Computed values

Mn$_{2}$B (I4/mcm, #140)
functional: DFT (PBEsol)
density of states N(E) averaged over approximately E$_{F}$ ± 0.2 eV: 0.809 states/eV per atom
polycrystalline shear modulus in the Voigt-Reuss-Hill approximation: 191.6 GPa
E$_{Hill}$: 485.3 GPa
C11: 571.8 GPa
C12: 248.7 GPa
C13: 234.0 GPa

ZrSnO$_{4}$ (Pc, #7)
functional: HSE06@PBE
calculated lowest direct bandgap: 4.553 eV

Li$_{4}$CaEuPb$_{2}$ (R$\bar{3}$m, #166)
functional: r²SCAN+rVV10
K$_{0}$: 34 GPa

NbReSi (P$\bar{6}$2m, #189)
functional: r2SCAN meta-GGA
intrinsic resistivity at 300 K: 116.5 micro-ohm cm

K2NbClF6 (Fmm2)
functional: r²SCAN+rVV10
net spin moment: 0.00 μB per atom

ordered HgS$_{0.2}$Te$_{0.8}$ (I4/mmm, #139)
functional: DFT (PBE)
ΔE$_{f}$: 0.01 eV/atom

Mg(OH)$_{2}$ (Cm, #8)
functional: r²SCAN+rVV10
ΔE$_{f}$: -1.86 eV/atom
experimental value: Mg(OH)2 (P-3m1): formation enthalpy = -924.54 kJ/mol (298.15 K)

GaBPSb (P3m1, #156), at 1.5 GPa
functional: r2SCAN meta-GGA
cell volume per atom: 18.9 Å³/atom

CuInGeO$_{4}$ (R3m, #160)
functional: r2SCAN meta-GGA
ΔE$_{f}$: -1.27 eV/atom

ZrWSi$_{2}$ (P$\bar{6}$m2, #187)
functional: DFT (PBEsol)
remark: without LO-TO splitting
highest phonon wavenumber at q = 0 (without LO–TO splitting): 458 1/cm

HfPdAl (Pnma, #62)
functional: r2SCAN meta-GGA
calculated density: 9.96 g/cm3
decomposition energy ΔE$_{d}$ (compound minus competing phases): 50 meV per atom
E$_{coh}$ per atom: 5.40 eV/atom
N(E$_{F}$): 0.56 per eV per atom

WO$_{3}$ (Cmcm, #63)
functional: r²SCAN+D4
cell volume per atom: 12.5 Å³/atom
experimental value: WO3 (P21/c): volume = 13.22 Å³/atom (diffraction)

wurtzite GaSb (P63mc)
functional: DFT (PBEsol)
remark: without LO-TO splitting
highest phonon wavenumber at q = 0 (without LO–TO splitting): 221 1/cm
experimental value: GaSb (zinc blende, F-43m): highest zone-centre phonon = 225.6 cm⁻¹ (Raman scattering)

ScInAlN$_{3}$ (P3m1, #156)
functional: DFT (PBEsol)
softest optical mode frequency at q = 0 (negative if unstable): 131.1 1/cm
mean κ$_{lat}$ (T = 300 K): 9.162 W/(m·K)
in-plane (⊥ c) lattice thermal conductivity at 300 K: 9.994 W/(m·K)
κ$_{ph}$ ∥ c at 300 K: 7.497 W/(m·K)
isotropic average of the lattice thermal conductivity tensor at 300 K in the absence of isotopic disorder: 9.167 W/(m·K)

BaB$_{2}$O$_{4}$ (C2/c, #15)
functional: r2SCAN meta-GGA
ΔE$_{f}$: -2.88 eV/atom

Al2SbP (R-3m)
functional: DFT (PBEsol)
calculated density: 4.449 g/cm3
mean nearest-neighbour distance: 2.611 Å
lattice parameter a: 3.668 Å
c-axis length: 19.87 Å
mean Sb-site bond distance (CN = 6): 2.868 Å

aluminum chloride (C2/m)
functional: r²SCAN+rVV10
calculated density: 2.51 g/cm3
decomposition energy ΔE$_{d}$ (compound minus competing phases): -531 meV per atom
E$_{coh}$ per atom: 3.78 eV/atom
experimental value: density = 2.48 g/cm³ (monoclinic, calculated from unit cell), cohesive energy = 1395.6 kJ/mol (298 K, enthalpy of atomisation at 298.15 K)

Mn2AsF (P4/mmm)
functional: r2SCAN meta-GGA
calculated density: 5.29 g/cm3
E$_{coh}$ per atom: 3.71 eV/atom
N(E$_{F}$): 0.08 per eV per atom

B2AsSb (R3m), +1.5% uniaxial strain along [0001]
functional: r2SCAN meta-GGA
conduction-band effective mass: 0.30 mₑ

Mg$_{2}$Cu (Pnma, #62)
functional: r²SCAN+rVV10, for the best-conducting or the mean polarisation
first plasmon energy E$_{p}$ (best-conducting or mean polarisation): 11.83 eV

BaAlGeH (P3m1, #156), biaxial ε$_{∥}$ = -1%, (0001) plane
functional: r2SCAN meta-GGA
conduction-band effective mass: 0.49 mₑ

CsAgMnF$_{6}$ (Imma, #74)
functional: r²SCANh
calculated density: 4.57 g/cm3

Na$_{3}$ZnNi$_{4}$O$_{8}$ (P2/m, #10)
functional: r2SCAN meta-GGA
calculated density: 5.36 g/cm3
decomposition energy ΔE$_{d}$ (compound minus competing phases): 25 meV per atom
E$_{coh}$ per atom: 4.26 eV/atom

Ba2Ag3Cd (Imm2)
functional: r2SCAN meta-GGA
calculated energy gap: 0.00 eV